Simulation summary

r2SCAN+rVV10 gives La4PtPSe2 [P2/m, #10] a PDOS(EF) of lanthanum 5d orbitals per eV per atom of La of 1.07, a PDOS(EF) of lanthanum 4f orbitals per eV per atom of La of 0.091, a PDOS(EF) of platinum 5d orbitals per eV per atom of Pt of 0.14, a PDOS(EF) of phosphorus 3p orbitals per eV per atom of P of 0.091 and a PDOS(EF) of selenium 4p orbitals per eV per atom of Se of 0.059.
When WSe2 (1H monolayer, P63/mmc) is measured, the hole mass is 0.4 m_e (monolayer, doped, scanning SET compressibility). r2SCAN+rVV10 gives WSe2 [P-6m2, #187] an electron effective mass for density of states calculations of 1.9 m_0, a Nc at room temperature of 6.3e+19 cm^-3, an energy of the next conduction band above the lowest one of 0.04 eV, a hole effective mass mp* of 1.0 m_0, a hole DOS effective mass of 0.89 m_0 and an effective DOS Nv (T = 300 K) of 2.1e+19 cm^-3.
DFT (r2SCAN) predicts that SrGaSn [P3m1, #156] has a N(EF) with SOC of 0.37 per eV per atom.
r2SCAN + SOC predicts that Mg6CrS8 [Fm-3m, #225] has an orbital moment μL of Cr for spins parallel to the a axis of -0.032 μ_B.
r2SCAN+rVV10 gives C11H11CdNO5 [P-1, #2] a C 2p PDOS per atom integrated over occupied states of 2.6, an occupied C 2p band center relative to the valence band maximum of -4.61 eV, an O 2p PDOS per atom integrated over occupied states of 4.8 and an occupied O 2p band center relative to the valence band maximum of -2.91 eV.
r2SCAN+rVV10 predicts that SiAsS [P-1, #2] (calculated at 300 K) has a lattice thermal conductivity of 9.4 W m-1 K-1, an isotopically pure κph of 9.5 W m-1 K-1, a phonon thermal conductivity κph in grains of size 100 nm of 5.3 W m-1 K-1, a lattice heat diffusivity of 6.2 mm²/s, a volumetric specific heat at constant volume of 1.53 MJ/(m³ K) and a heat-capacity-weighted mean anharmonic linewidth relative to frequency (%) of 0.88.
DFT-PBEsol gives CaTi2O4 [Cmcm] a density of electronic states g(E) within roughly 0.4 eV on either side of the Fermi level of 0.421 states/eV per atom.
hybrid DFT (HSE06) gives Sn7C [Amm2, #38] a mean atomic volume of 29.7 Å3/atom.